Reported measurements

formula	unit-cell volume (experimental) [Å³]
ZrPtSi (Pnma, Z = 4, quoted from experiment)	194.1
Tb2Mn3Cu9P7 (P-6, Z = 1, 173 K, diffraction)	302.3
LuPt2In (Fm-3m, 16 atoms per cell, polycrystal, 295 K, powder X-ray diffraction)	293.9
NbN (NaCl type, Fm-3m, Z = 4)	83.45
Fe2O3 (R-3c, hexagonal axes, Z = 6)	302.7
PtHg2 (P4/mmm, 3 atoms per cell)	63.74
NbH2 (Fm-3m, 12 atoms per cell, diffraction)	95.01
Ho2Ti2O7 (Fd-3m, Z = 8, powder X-ray diffraction)	1032
Ta2AlC (P63/mmc, Z = 2)	113.3
ZrC (face-centred cubic, Fm-3m, 8 atoms per cell)	101.8
CdHg4C6S6Br4N6 (Fmm2, 108 atoms per cell, diffraction)	2624
CHNS (P-1, Z = 6, diffraction)	328.3
Be (P63/mmc, 2 atoms per cell, 297 K, diffraction)	16.22
KSrVO4 (P212121, 28 atoms per cell, diffraction)	440.3
GdB4 (UB4 type, P4/mbm, Z = 4)	206.6
FeF3 (VF3 type, R-3c, hexagonal axes, 24 atoms per cell)	313.1
K2CoH12S2O14 (P21/c, Z = 2, diffraction)	658.1
CeO2 (CaF2 type, Fm-3m, 12 atoms per cell)	157
Ta3CrAl2C (eta (filled Ti2Ni type), Fd-3m, 112 atoms per cell)	1561
YbCo2 (Fd-3m, 24 atoms per cell, diffraction)	360.9
K7TaAs4 (Pmn21, Z = 2)	773.5
ZrNiSn (F-43m, Z = 4, neutron powder diffraction)	228
LaFe4Sb12 (Im-3, Z = 2)	763.4
K7SrBi2B15O30 (R32, hexagonal axes, 165 atoms per cell, 296 K, diffraction)	2325
LaF3 (tysonite type, P-3c1, Z = 6, powder, Guinier X-ray diffraction)	328.7
Li2ZnGeS4 (Pc, Z = 2, 296 K, diffraction)	317.4
LiMnO2 (Pmmn, Z = 2, 12 K, neutron powder diffraction)	73.37
Fe2B (tetragonal I4/mcm, I4/mcm, Z = 4, 0 K)	110.9
Sm2SiTeO4 (Pbcm, Z = 4, diffraction)	487.1
Nd3S4 (Th3P4 type, I-43d, 28 atoms per cell)	619.3
TiAs (β, anti-NiAs type, P63/mmc, 4 atoms per cell, 298 K)	70.29
NbAlNi2 (Fm-3m, 16 atoms per cell, experimental value quoted from Waki et al.)	212.7